DFT results

Formula & Space group & Case & measured & Method & Remark & Result \\
\hline
orthorhombic intermetallic La$_2$Mg$_4$NiAg & #38 & - & - & r2SCAN meta-GGA & - & unscreened Drude ħω_p 3.03 eV; smallest eigenvalue of the unscreened plasma frequency tensor 2.41 eV; lowest bulk plasmon energy 10.98 eV; quasi-static Q$_{LSPR}$ (−ε$_1$/ε$_2$) at 633 nm 0.42; solar absorptance α$_s$ (opaque) 37 %; daylight transmittance of a 10 nm film 23 % \\
C20H12N2O2 & P-1 & - & - & r2SCAN+rVV10 & - & carbon 2p occupation number per atom 2.6; centre of gravity of the occupied C 2p states with respect to the top of the valence band -5.54 eV; hydrogen 1s occupation number per atom 0.7; centre of gravity of the occupied H 1s states with respect to the top of the valence band -6.77 eV; oxygen 2p occupation number per atom 4.7; centre of gravity of the occupied O 2p states with respect to the top of the valence band -3.66 eV \\
orthorhombic intermetallic Ca$_2$In$_3$Sn$_3$ & #47 & - & - & r2SCAN meta-GGA & - & second-order elastic constant C$_{11}$ 64.0 GPa; second-order elastic constant C$_{12}$ 36.6 GPa; second-order elastic constant C$_{13}$ 38.0 GPa; second-order elastic constant C$_{22}$ 62.6 GPa; second-order elastic constant C$_{23}$ 35.6 GPa; second-order elastic constant C$_{33}$ 66.8 GPa \\
amorphous Si35Te65 & - & - & - & r2SCAN+rVV10 & a learned potential made the glass; this method failed its lab check; its conductivities tend to be low & thermal conductivity at 600 K from Allen-Feldman theory 0.124 W m-1 K-1 \\
Zr2Cu2In & Cmmm & - & - & r2SCAN meta-GGA & - & logarithmic volume derivative of the magnetic moment 1.17; hydrostatic bulk modulus 110 GPa \\
LuMnO3 & Pnma & - & ordered moment = 3.37 μB (for Mn, 8 K, neutron powder diffraction) & r2SCAN meta-GGA & - & max. atomic spin moment m$_s$ 3.441 μ_B \\
tetragonal intermetallic Ti$_2$Ni$_2$Sn & #127 & - & - & r2SCAN meta-GGA & - & CIELAB lightness L* 80; CIELAB a* 3; b* (CIELAB color) 1; C* 3 \\
tetragonal Cd$_2$SnSiP$_4$ & #82 & O on the P site, optimal growth conditions for forming the defect & - & r2SCAN with HSE06 band edges & further charges may be stable & E$_{form}$ at the VBM (q = +1) 1.31 eV; E$_{form}$ at the VBM (q = 0) 2.34 eV; E$_{form}$ at the VBM (q = -1) 3.23 eV \\
YTaC2 & Pnma & - & - & r2SCAN meta-GGA & - & yttrium 4d density of states at the Fermi energy per eV per yttrium atom 0.27; tantalum 5d density of states at the Fermi energy per eV per tantalum atom 0.32; carbon 2p density of states at the Fermi energy per eV per carbon atom 0.17 \\
tetragonal AlInP$_2$ (100) [zincblende (110)] on a monoclinic AlGa$_3$N$_4$ (010) [wurtzite (11-20)] substrate & - & - & - & r2SCAN+rVV10 with HSE06 band edges & - & valence band step from AlGa$_3$N$_4$ to AlInP$_2$ 1.36 eV; conduction band step from AlGa$_3$N$_4$ to AlInP$_2$ -0.18 eV \\
orthorhombic mercury zinc oxide HgZn$_3$O$_4$ & #31 & - & - & r2SCAN meta-GGA & - & atomic volume 13.1 A^3/atom \\
monoclinic SnPtS$_3$Te & #8 & Bi on the Te site (site 1 of 2), substitution level 1/4 & - & r2SCAN+D3(BJ) & - & unit-cell edge length a 25.29 Å; lattice parameter b 3.612 Å; c-axis lattice parameter 6.447 Å; mean dopant-site bond length (CN = 3) 2.770 Å; volumetric strain based on volume per atom 0.068 % \\
amorphous HfO$_2$-Nb$_2$O$_5$-Y$_2$O$_3$-SiO$_2$ (20.4 mol% Nb$_2$O$_5$, 20.4 mol% Y$_2$O$_3$ and 8.5 mol% SiO$_2$, balance HfO$_2$) & - & - & - & r2SCAN+rVV10 & a learned potential made the glass & vibrational specific heat (harmonic, T = 100 K) 0.153 J g⁻¹ K⁻¹; vibrational specific heat (harmonic, T = 150 K) 0.232 J g⁻¹ K⁻¹; vibrational specific heat (harmonic, T = 200 K) 0.293 J g⁻¹ K⁻¹; vibrational specific heat (harmonic, T = 250 K) 0.339 J g⁻¹ K⁻¹; vibrational specific heat (harmonic, T = 300 K) 0.372 J g⁻¹ K⁻¹; vibrational specific heat (harmonic, T = 400 K) 0.416 J g⁻¹ K⁻¹ \\
monoclinic RbWO(P$_2$O$_7$) & #14 & evaluated at temperature T = 300 K & - & r2SCAN+U & - & isochoric volumetric heat capacity 1.86 MJ/(m³ K) \\
orthorhombic intermetallic Fe$_3$RhIr & #63 & - & - & r2SCAN meta-GGA & - & net magnetic moment μ 2.29 μB per atom \\
monoclinic RbTiICl$_4$ & #12 & - & - & r2SCAN+rVV10 & - & average net Bader charge per Rb atom 0.87 e; average net Bader charge per Ti atom 2.02 e; average net Bader charge per I atom -0.57 e; average net Bader charge per Cl atom -0.58 e \\